* chalcopyrite BeGeP₂, spin polarisation off: r²SCAN volume 17.5 Å³ per atom
* CdF₃Na (space group R3c), uniaxially strained by -2% along [112̄0]: GGA-PBEsol volume 14.3 Å³ per atom
* CeLiO₄Ti (space group P4/nmm): r2SCAN+U volume 12.2 Å³ per atom
* I₄Li₂Sr (space group C2/m): GGA-PBEsol volume 37.6 Å³ per atom
* C₇H₇NO₂ (space group P2₁): r2SCAN+rVV10 volume 8.7 Å³ per atom [observed: volume = 9.82 Å³/atom (150 K, diffraction)]
* Cu5Zn2 (space group C2/c): r²SCAN volume 12.0 Å³ per atom
* Al₂CoGa (space group Cmcm), (010) in-plane biaxial strain of -1%: r²SCAN volume 13.6 Å³ per atom
* As₂CaLaRh₅ (space group P4/mmm): r²SCAN volume 17.8 Å³ per atom